First-principles data

| Crystal | Space group | System | Functional | Remark | Result | measured |
|---|---|---|---|---|---|---|
| Nb6V | No. 148 | +1.5% biaxial strain in the (0001) plane | MACE-MPA-0 (machine-learned potential) | - | volume 17.7 Å³ per atom | - |
| Ag5MgSbO6 | No. 163 | at 600 K | DFT-r2SCAN | - | lattice thermal conductivity within one 100 nm grain (a) 0.98 W/(m K); lattice thermal conductivity within one 100 nm grain (b) 0.98 W/(m K); lattice thermal conductivity within one 100 nm grain (c) 1.7 W/(m K) | - |
| K3Cd2SbO6 | C2/m | W on Sb's site | r2SCAN with HSE06 band edges | further charges may be stable | emission width at 300 K (hole capture at charge 0) 0.58 eV | - |
| B4N3P | No. 6 | - | PBEsol+D3(BJ) | - | mean electron effective mass 0.43 electron masses | - |
| beta-TeI | C2/m | at 600 K | r2SCAN+rVV10 | - | lattice thermal conductivity (b) 0.90 W/(m K) | - |
| TiCo2Al5 | No. 139 | - | DFT-r2SCAN | - | density of states within about 0.4 eV of the Fermi level 0.429 states/eV per atom | - |
| Sr2MgCu4Ge3 | No. 115 | - | DFT-r2SCAN | - | states at the Fermi level 0.40 per eV per atom | - |
| Ca2VWO6 | No. 87 | - | r2SCAN+U | - | energy above hull 37 meV/atom; density 5.87 g/cm³ | - |
| RbOsH2Cl8 | No. 2 | - | r2SCAN+rVV10 | - | distance to the next valence band of its spin 0.00 eV | - |
| Sb2S3 | No. 12 | point defect Mg_Sb, site 4i at 0.13 0 0.49, in the growth that favours it most | r2SCAN+rVV10 with HSE06 band edges | - | formation energy with Fermi level in mid gap 0.68 eV | - |
| MoPt2-type VPt2 | - | - | vdW-DF2 | - | volume 16.0 Å³ per atom | volume = 14.39 Å³/atom (diffraction) |
| Ag2SiO3 | P212121 | (011) surface, ending in half a plane of Ag over Ag | DFT-r2SCAN | - | surface energy 0.71 J/m² | - |
| YRuZn | No. 187 | - | r2SCAN+SOC | - | formation energy -0.29 eV per atom | - |
| HfGeTe4 | No. 36 | - | r2SCAN+rVV10 | - | hole mass (along c) 0.29 m_e; hole mass (along b) 0.52 m_e; hole mass (along a) 0.88 m_e | - |
| Cu2MnSiSe4 | No. 42 | - | DFT-HSE06 | - | hole mass (harmonic mean over directions) 0.389 m_e; largest spin moment on one atom 4.462 μB | - |
| La3Rh4Sn4 | No. 217 | - | DFT-r2SCAN | - | states at the Fermi level 0.45 per eV per atom | - |
| Tl2MnF5 | P4/mmm | - | r2SCAN+U | - | volume 18.7 Å³ per atom | - |
| B2 TiRu (111) | - | top layer Ru, then Ti | DFT-r2SCAN | - | work function 4.17 eV | - |
| BaPt2P3 | No. 14 | - | HSE06 + spin-orbit coupling | - | undoped conductivity over relaxation time (third, 300 K) 0.00017 ×10¹⁸ per Ω m s; undoped conductivity over relaxation time (third, 600 K) 0.038 ×10¹⁸ per Ω m s; undoped conductivity over relaxation time (third, 900 K) 0.31 ×10¹⁸ per Ω m s | - |
| CaNiCu2Ga4 | No. 166 | - | DFT-r2SCAN | - | calculated band gap 0.00 eV | - |
| Cs2RbVOF5 | No. 107 | - | r2SCAN+U shifted to the HSE06 gap | - | onset of direct absorption at 1 per μm 6.54 eV; calculated onset above band gap 2.38 eV; onset of direct absorption at 10 per μm 6.58 eV; direct absorption at 589 nm 0.00 per μm; efficiency of an ideal solar cell 0.5 μm thick by direct absorption 0.0 % | - |
| Zr4Au4AlGa3 | No. 215 | +3% uniaxial strain along [001] | DFT-r2SCAN | - | onset of strong absorption (10 per μm) 1.365 eV; reflectance at 589 nm 52.87 %; refractive index at 589 nm 5.157; extinction coefficient at 589 nm 2.420; extinction coefficient at 193 nm 2.072 | - |
| Ba4Si2Te5Se3 (100) | No. 1 | top layer a half layer of Se, then Ba2SiTe2 and TeSe, from the bulk band edges | DFT-HSE06 | - | surface electron affinity 3.32 eV | - |
| Ca4SbPO | I4mm | - | DFT-r2SCAN | signs depend on the cell's orientation | piezoelectric strain coefficient (d15) -1.4 pC/N; piezoelectric strain coefficient (d31) -1.8 pC/N; piezoelectric strain coefficient (d33) 8.5 pC/N | - |
| amorphous Ta58Si29Zr13 oxide | - | - | r2SCAN+rVV10 | a learned potential made the glass | density 5.858 g/cm³; Young's modulus 89.554 GPa; mean coordination of the cations 5.167; mean bond length 1.898 Å; formation energy -3.069 eV/atom | - |
| Cd3PCl3 | No. 164 | - | r2SCAN+rVV10 | - | energy above hull 4 meV/atom; cohesive energy 2.61 eV/atom; density 4.40 g/cm³ | Cd3PCl3 (trigonal, P-3): density = 4.4 g/cm³ (powder, measured density) |
| film of hexagonal Co(10-10) on tetragonal PrOI(001) | - | - | r2SCAN+rVV10 | - | shortest distance across 2.68 Å; interface dipole 1.33 eV | - |
| AuSbO4 | No. 15 | - | DFT-PBEsol | doubtful: two programs disagree under PBEsol | mean linear thermal expansion coefficient at 300 K 6.338 10⁻⁶/K | - |
| BaCa3Ni | No. 221 | - | DFT-r2SCAN | - | log moment slope with log volume 0.59; hydrostatic bulk modulus 22.5 GPa | - |
| As27Si6Te49S18 glass | - | - | r2SCAN with HSE06's shift | a learned potential made the glass; this method failed a lab check: Tauc gap, between like materials | calculated Tauc gap 0.850 eV | - |
| K2AgCaBr5 | Cmc21 | - | r2SCAN+rVV10 | - | rms displacement at 298 K (Ca, a) 0.128 Å; rms displacement at 298 K (Ca, b) 0.143 Å; rms displacement at 298 K (Ca, c) 0.150 Å; rms displacement at 298 K (Br, a) 0.158 Å; rms displacement at 298 K (Br, b) 0.153 Å; rms displacement at 298 K (Br, c) 0.171 Å | - |
| FeAlW2O8 | No. 2 | - | r2SCAN+U | - | mean Bader basin volume (Fe) 7.7 Å³; mean Bader basin volume (Al) 3.3 Å³; mean Bader basin volume (W) 9.6 Å³; mean Bader basin volume (O) 11.8 Å³ | - |